{"compound": "yellow mercury diiodide", "space_group": "Cmc2₁, No. 36", "system": "at 2 GPa", "method": "MACE-MPA-0+D3(BJ) (machine-learned potential)", "remark": "doubtful", "atomic volume [A^3/atom]": 32, "observed": "HgI2 (Cmc21) at ambient pressure: volume = 40.75 Å³/atom (diffraction)"}
{"compound": "tetragonal MnPd", "space_group": "P4/mmm, No. 123", "system": "+1% equibiaxial strain in (001)", "method": "DFT-LDA", "remark": "not the ground state", "atomic volume [A^3/atom]": 14, "observed": "unstrained MnPd (P4/mmm): volume = 14.84 Å³/atom (diffraction)"}
{"compound": "bct elemental silicon", "space_group": "I4/mmm, No. 139", "system": "at 4 GPa", "method": "Tersoff (force field)", "atomic volume [A^3/atom]": 20, "observed": "Si (Fd-3m) at ambient pressure: volume = 20.02 Å³/atom (diffraction)"}
{"compound": "Tl3Mn2VSe6", "space_group": "C2/m", "method": "r²SCAN", "atomic volume [A^3/atom]": 24}
{"compound": "hexagonal Ru₇B₃", "space_group": "P6₃mc, No. 186", "method": "r²SCAN", "atomic volume [A^3/atom]": 11, "observed": "volume = 11.37 Å³/atom (diffraction)"}
{"compound": "rhombohedral Ir₄Bi₃SbSe₄", "space_group": "R3, No. 146", "method": "HSE", "atomic volume [A^3/atom]": 21}
{"compound": "orthorhombic ordered AlP₀.₂As₀.₆Sb₀.₂", "space_group": "Imm2, No. 44", "system": "20% unlike-species pairs, Imm2 ordering", "method": "PBEsol+D3(BJ)", "atomic volume [A^3/atom]": 23}
{"compound": "Sr2InGa7", "space_group": "P-4m2", "method": "r²SCAN", "atomic volume [A^3/atom]": 22}
{"compound": "tetragonal SrTiPt₂Ga", "space_group": "I-4m2, No. 119", "system": "-0.5% equibiaxial strain in (001)", "method": "GGA-PBEsol", "atomic volume [A^3/atom]": 20}
{"compound": "triclinic SrAg₂GeS₂Se₂", "space_group": "P1, No. 1", "system": "-2% equibiaxial strain in (010)", "method": "HSE", "atomic volume [A^3/atom]": 24}
{"compound": "orthorhombic molybdenum hemicarbide", "method": "r²SCAN", "atomic volume [A^3/atom]": 12}
{"compound": "cubic TiRu₇", "space_group": "Fm-3m, No. 225", "method": "r2SCAN+rVV10", "atomic volume [A^3/atom]": 14}
{"compound": "chalcopyrite-type CuPN₂", "system": "-1.6% equibiaxial strain in (110)", "method": "r2SCAN-L", "atomic volume [A^3/atom]": 9}
{"compound": "B1 magnesium selenide", "method": "HSEsol", "atomic volume [A^3/atom]": 20}
{"compound": "C15 HfZn₂", "space_group": "Fd-3m, No. 227", "method": "r²SCAN", "atomic volume [A^3/atom]": 16, "observed": "volume = 16.34 Å³/atom (diffraction)"}
{"compound": "rhombohedral YRh₃Si₇", "space_group": "R-3c, No. 167", "method": "r²SCAN", "atomic volume [A^3/atom]": 15}
{"compound": "Na2IrO3", "space_group": "C2/m", "method": "B3LYP", "atomic volume [A^3/atom]": 12}
{"compound": "tetragonal SrCr₂C₂", "space_group": "I4/mmm, No. 139", "system": "-0.5% equibiaxial strain in (001)", "method": "HSE", "atomic volume [A^3/atom]": 15}
{"compound": "tetragonal Cs₄Os₂O₃Br₉", "space_group": "I4/mmm, No. 139", "method": "r2SCAN+rVV10", "atomic volume [A^3/atom]": 32}
{"compound": "TlSrF3", "space_group": "Pm-3m", "method": "r²SCAN", "remark": "doubtful: two programs disagree under PBEsol", "atomic volume [A^3/atom]": 21}
{"compound": "trigonal NiAuPb₂", "space_group": "P-3m1, No. 164", "method": "GGA-PBEsol", "atomic volume [A^3/atom]": 21}
{"compound": "cubic PdAl₂", "space_group": "Fm-3m, No. 225", "method": "r2SCAN+SOC", "atomic volume [A^3/atom]": 17}
{"compound": "Zr3Se4", "space_group": "P63/m", "method": "r2SCAN+rVV10", "atomic volume [A^3/atom]": 25}
{"compound": "orthorhombic Ti₃As₂", "space_group": "Pnma, No. 62", "method": "r²SCAN", "atomic volume [A^3/atom]": 17}